Crystal	Space group	System	Method	Result	measured
V2O3	C2/c	-	r²SCAN+U+rVV10	density 4.94 g/cm³; energy above competing phases -52 meV/atom	V2O3 (R-3c): density 4.843 g/cm³ (295.2 K)
Ta2Nb2B3C	Cmcm	-	GGA-PBE	net moment 0.00 μB/atom	-
hcp Li	P63/mmc	-	revPBE+D3(BJ)	density of states within about 0.2 eV of the Fermi level 0.463 states/eV per atom; mean Fermi velocity 7.646 10⁵ m/s; Drude plasma energy (mean over directions) 6.853 eV; Drude plasma energy (in the basal plane) 6.861 eV; Drude plasma energy (along c) 6.837 eV; resistivity times mean free path, ρλ (mean over directions) 8.764 10⁻¹⁶ Ω m²	Li (Im-3m): plasma energy 6.4 eV (by fitting optical data), plasma energy 6.4 eV (Drude fit to optical data)
KAgF3	Pnma	-	r²SCAN+rVV10	density 4.37 g/cm³	-
wurtzite BeO	P63mc	-1.5% biaxial strain in the (0001) plane	GGA-PBEsol	volume 6.7 Å³/atom	unstrained BeO (P63mc): volume 6.90 Å³/atom (diffraction)
BN	P-6m2	-	rev-vdW-DF2	bulk modulus 138 GPa	BN (zinc blende, F-43m): bulk modulus 395 GPa (single crystal, 295 K, x-ray diffraction in diamond anvil cell)
Y2CoCH2	Immm	-	PET-OMat	rise of pressure for each kelvin at fixed volume and 300 K by a learned potential 2.99 MPa/K	-
ZrSSe	-	2D sheet, two layers, turned 180°, Se over S	LDA	binding energy of the two layers 0.113 J/m²	-
Ru2TiSb(100) surface	I4/mmm	-	r²SCAN+rVV10	surface energy 1.45 J/m2	-
Pt3Ga2Al3Si	Imm2	-	r²SCAN	volume 16.9 Å³/atom	-
Li2AlGe3	P-4m2	-	r²SCAN	net moment 0.00 μB/atom	-
Tl2SnF6	P-3m1	-	HSE	computed band gap 5.35 eV	-
LiZnN	F-43m	at 15 GPa	GW (G0W0@PBEsol)	computed smallest direct gap 2.170 eV	LiZnN (F-43m) at ambient pressure: band gap 1.98 eV (photoacoustic spectroscopy)
Mn3Fe2B2	C2/c	-	r²SCAN	density 6.83 g/cm³; energy above competing phases 109 meV/atom; cohesive energy 4.64 eV/atom; states at Fermi level 0.46 per eV per atom	-
beta1-Cu3Al	Fm-3m	+2.4% biaxial strain in the (001) plane	AM05	volume 12.1 Å³/atom	-
ZrTaNb2N4	P-6m2	-	GGA-PBEsol	density of states within about 0.2 eV of the Fermi level 0.217 states/eV per atom; shear modulus (Hill average) 199.8 GPa; Young's modulus (Hill average) 497.4 GPa; elastic constant C11 600.5 GPa; elastic constant C12 200.9 GPa; elastic constant C13 167.4 GPa	-
Ag3ZrF10	P-3m1	-	r²SCAN	net moment 0.00 μB/atom	-
L1_2 Al3Sc at Sc richness 0.2	-	-	PBE (five facets)	share of {100} facets 18.5 %; share of the leading facets 34.9 %; mean work function 4.20 eV; mean surface stress 1.57 N/m	-
AgRh3	Pm-3m	-	GGA-PBEsol	volume 14.3 Å³/atom	-
LiNi2MnO4	I4/mmm	-	r²SCAN+U	largest atomic moment 3.48 μB; magnetisation 0.00 T; size of the spin polarisation at Fermi level 0.0 %; lead of parallel spins over the best other order -35 meV per magnetic atom	-
BaMgOS	R3m	-	revTPSS	hole mass (harmonic mean over directions) 0.705 m_e	-
TaNbTc2	Fm-3m	-	r²SCAN	phonon-limited resistivity at 300 K 4.4 μΩ cm	-
wurtzite ZnS	-	-3% biaxial strain in the (0001) plane	GGA-PBE	computed band gap 2.26 eV	unstrained ZnS (2H, P63mc): band gap 3.91 eV (2 K, gap at Gamma)
rhombohedral Sb	-	-	GGA-PBE	lattice constant a 4.375 Å; lattice constant c 11.54 Å; density 6.343 g/cm³; mean distance to the nearest neighbour 2.950 Å; shortest distance between two atoms 2.950 Å	a = 4.307, c = 11.273 Å (A7, 299 K), density 6.69 g/cm³ (grey)
fluorite-type CoSi2	-	at 5 GPa	GGA-PBE	lowest optical phonon at the zone centre (negative if imaginary) 341.6 cm⁻¹	-
RaSrHf2O6	Pmma	-	r²SCAN	electronic permittivity 4.25; lowest optical vibration at Γ -45 cm⁻¹; highest vibration at Γ, with the longitudinal shift 822 cm⁻¹	-
B1 CsCl	-	-	revTPSS	Poisson's ratio (Hill average) 0.285; longitudinal speed of sound in a polycrystal 2.531 km/s; transverse speed of sound in a polycrystal 1.388 km/s; elastic Debye temperature 130.4 K	CsCl (CsCl structure, Pm-3m): longitudinal speed of sound 2.839 km/s (polycrystal, derived from elastic constants and density, VRH average); CsCl (CsCl type, Pm-3m): transverse speed of sound 1.586 km/s (298 K, Hill average from single-crystal constants, ultrasonic pulse); CsCl (Pm-3m): Debye temperature 159 K (from elastic constants); CsCl (cubic, Pm-3m): Poisson's ratio 0.27 (polycrystal, 293 K)
BiB3O6	P2/c	-	HSE06, on the structure from r²SCAN, of the electrons alone, at long wavelengths	refractive index in HSE06 1.805; birefringence in HSE06 0.257	BiB3O6 (C2): refractive index 1.919 (single crystal, greatest principal value)
Na2Tl2SiSe4	P21	-	r²SCAN+rVV10	density 5.37 g/cm³; energy above competing phases 16 meV/atom; cohesive energy 3.33 eV/atom	-
NaAlSiS4	I-4	-	r²SCAN	energy of formation -1.14 eV/atom	-
Al4SiC4	I4/m	-	r²SCAN	energy of formation 0.04 eV/atom	-
NaFeO2	C2/m	-	GGA-PBE	largest spin moment on one atom 3.802 μB	NaFeO2 (β, Pna21): ordered moment 4.2 μB (for Fe, 290 K)